compound, space group, system, functional, theoretical band gap [eV], observed
Hg2Cd2SeTe3, Fmm2, -, r2SCAN, 0.2, -
RbSrBi, P4/nmm, -, SG4, 0.7, -
Sr3ScAl2O8, C2/c, -, r2SCAN, 1.0, -
ordered CaIn0.5Ga0.5F4, P2/m, -, r2SCAN, 2.7, -
Hg2OsF8, P-1, -, HSE06, 1.4, -
Ba2MnMoO6, R-3m, -, r2SCAN+U, 1.2, -
Ti3VMoC5, Cm, -, HSE06, 0.0, -
SrB6, Pm-3m, -, MS2, 0.0, "band gap 1.15 eV (cubic hexaboride, single crystal, ARPES)"
YSi2, P6/mmm, +0.8% uniaxial strain along [0001], SOGGA, 0.0, "unstrained YSi2 (phase not stated): band gap 0 eV (metallic, no gap)"
CaPd2Cu3, P6/mmm, -, r2SCAN, 0.0, -
Cr2AuSe4, Fd-3m, -, r2SCAN+rVV10, 0.0, -
BaGa2As2O7, R32, -, HSE06, 5.4, -
TaNbIn, I4mm, -, r2SCAN, 0.0, -
ScZn2In, P4/mmm, -, HSE06, 0.0, -
MgSiS3, C2/c, -, HSE06, 3.1, -
AlN, R-3c, -, HSE06, 3.1, "AlN (phase not stated): band gap 6.2 eV (extrapolated to 0 K, Varshni fit)"
Mg2P2Se6, R-3, -, r2SCAN+rVV10, 2.4, -
EuCu4Sn2, I4/mcm, -, HISS, 0.0, -
SrMgSnSe4, Fdd2, -, PBE, 1.8, SrMgSnSe4 (orthorhombic): band gap 1.8 eV
Ba2Pu2O7, Imma, -, HSE06, 2.7, -
BaSrCaTcO6, I-4, -, HSE12s+SOC, 0.0, -
Cu2SiTe3, Pnnm, -, HSE06, 1.1, -
MgLa2CN, Cmmm, 1 + 1 superlattice, HSE06, 0.0, -
TaWSe3S, Pm, (001) plane strained biaxially by -0.75%, HISS+SOC, 0.0, -
Al3BN2P2, Cm, -, HSE03, 0.9, -
CaCo4O8, C2/m, -, HSE06, 2.4, -
SrLaCuRuO6, Pc, -, HSE06, 2.2, -
Gd2SbI2, P-3m1, -, HSE06, 0.0, -
alpha-SnO, P4/nmm, +3.6% shear strain between [001] and [110], HSE06+D3(BJ), 0.3, "unstrained SnO (P4/nmm): band gap 0.7 eV (indirect, approximate)"
RbLi2(OH)3, P21/m, -, HSE06, 6.4, -
AgGaSeSO8, Cm, -, SCAN+rVV10, 2.1, -
BiSb3STe5, Pm, "+2.4% [001] uniaxial strain, lateral dimensions fixed", HSE06+D3(BJ), 0.7, -